compound	space group	case	theory	remark	result	lab value
V10Ru	C2/m	-	GGA-PBEsol	-	D(E) averaged from about 0.4 eV below to about 0.4 eV above EF 1.272 states/eV per atom	-
ScTaRh2	P4/mmm, tetragonal	-	r²SCAN	-	total DOS at the Fermi energy calculated with SOC 0.84 per eV per atom; cohesive energy including spin-orbit coupling 6.22 eV/atom	-
MgPtGe	F-43m, cubic	-	r²SCAN	-	reflectance dip wavelength 400 nm; dip reflectivity R_dip 21 %	-
zinc nitrate	R-3, rhombohedral	electrons as charge carriers	HSE06+SOC	The electrons are so heavy that they may hop rather than move in bands, which the calculation assumes	peak thermoelectric power factor per relaxation time at 300 K 8.4 ×10¹⁰ W/(m K² s); peak thermoelectric power factor per relaxation time at 600 K 9.1 ×10¹⁰ W/(m K² s); peak thermoelectric power factor per relaxation time at 900 K 9.4 ×10¹⁰ W/(m K² s)	-
GeMoO4	C2/m, monoclinic	temperature: 300	HSE	without scattering by spins	largest eigenvalue of the κl tensor at 300 K (HSE06 + BTE) 31.72 W/(m·K); HSE06-BTE average κ_lat at 300 K with no isotope scattering 30.04 W/(m·K); phonon thermal conductivity along a at 300 K from the BTE with HSE06 force constants 25.15 W/(m·K); b-axis lattice thermal conductivity at 300 K (HSE06, phonon BTE) 31.72 W/(m·K); lattice thermal cond. κ_latt ∥ c (T = 300 K, HSE06, Boltzmann eq.) 29.52 W/(m·K)	-
CaZn5Te6	P-31m, trigonal	-	GGA-PBEsol	-	ΔHf -0.3 eV/atom	-
NiRh3Ga2	P-3m1, trigonal	(10-10) slab, terminated by RhGa over NiRh	r²SCAN	-	outward relaxation of surface Rh atoms relative to the slab center -0.15 Å; outward relaxation of surface Ga atoms relative to the slab center -0.05 Å	-
Li2Pt(OH)6	P21/c	-	r²SCAN shifted to the HSE06 gap	-	refractive index n for 589 nm light polarised almost normal to the a–b plane 1.78; refractive index at 589 nm for light polarized along b 1.81; principal refractive index at 589 nm (9° from a) 1.82	-
Ca4MgHgAs4	P2_1, monoclinic	-	r²SCAN	-	volume 25 Å³ per atom	-
Pt2Al	Pmma, orthorhombic	-	G0W0 from r²SCAN	-	inelastic lifetime τ of 2 eV electrons in the G0W0 approximation 11.5 fs; single-shot GW inelastic MFP of excited electrons at 2 eV 9.0 nm; single-shot GW inelastic MFP of excited electrons at 5 eV 2.66 nm; G0W0 quasiparticle lifetime of holes 2 eV below the Fermi level 8.7 fs; hole IMFP at 2 eV (G0W0) 1.6 nm	-
Dy3GaO6	Cmc2_1, orthorhombic	-	HSE	4f levels left out	theoretical direct gap Eg^dir 5.46 eV	-
BiSiTe3	P-31m, trigonal	temp. 300 K	r²SCAN+rVV10	-	lattice thermal conductivity κL 2.3 W/(m·K); phonon thermal conductivity of the isotopically pure crystal 2.3 W/(m·K); lattice thermal conductivity at a crystallite size of 100 nm 1.4 W/(m·K); lattice thermal diffusivity αL 2.0 mm²/s; volumetric specific heat at constant volume 1.16 MJ/(m³ K); heat-capacity-weighted mean anharmonic linewidth relative to frequency (%) 1.3	BiSiTe3 (R-3): thermal conductivity = 0.84 W/(m K) (single crystal, 320 K, less the electrons' part)